| Crystal | Space group | Theory | Remark | Result | experiment |
|---|---|---|---|---|---|
| tetragonal nickel tantalate | P42/mnm, no. 136 | vdW-DF3-opt2 | - | longitudinal speed of sound 6.09 km/s; transverse speed of sound 3.19 km/s; Debye temperature 462 K | - |
| a-(B2O3)0.544(La2O3)0.211(SiO2)0.123(TiO2)0.123 | - | r2SCAN+rVV10 | a learned potential made the glass | longitudinal speed of sound 4.78 km/s; transverse speed of sound 2.52 km/s | - |
| CdSiP2 | I-42d | revTPSS | - | longitudinal speed of sound 5.67 km/s; transverse speed of sound 3.04 km/s; Debye temperature 363 K | Debye temperature 282 K (chalcopyrite) |
| amorphous Al37Si34B29 oxynitride with 24% N | - | r2SCAN+rVV10 | a learned potential made the glass | longitudinal speed of sound 7.46 km/s; transverse speed of sound 4.20 km/s | - |
| CrB-type niobium monoboride | - | r2SCAN+rVV10 | - | longitudinal speed of sound 8.61 km/s; transverse speed of sound 5.31 km/s; Debye temperature 774 K | Debye temperature 566 K (calorimetric, traces of Nb3B2, low-temperature specific heat) |
| H-phase Ti2CS | - | rVV10 | - | longitudinal speed of sound 8.68 km/s; transverse speed of sound 5.28 km/s; Debye temperature 742 K | longitudinal speed of sound 8180 m/s (polycrystal), transverse speed of sound 5.2 km/s (hexagonal 211 MAX phase, ceramic, 300 K, ultrasonic echo-pulse), Debye temperature 765 K (hexagonal 211 MAX phase, ceramic, calorimetric, specific heat) |
| cubic sodium bromate | P213, no. 198 | MS2 | - | longitudinal speed of sound 4.00 km/s; transverse speed of sound 2.29 km/s; Debye temperature 307 K | longitudinal speed of sound 4 km/s (298 K), transverse speed of sound 2.235 km/s (cubic, single crystal, 298 K, Hill average of single-crystal constants, adiabatic, ultrasonic pulse), Debye temperature 247 K |
| niobium metal | - | SCAN | - | longitudinal speed of sound 4.79 km/s; transverse speed of sound 1.31 km/s | longitudinal speed of sound 5068 m/s (293 K), transverse speed of sound 2.1 km/s (polycrystal, 293 K) |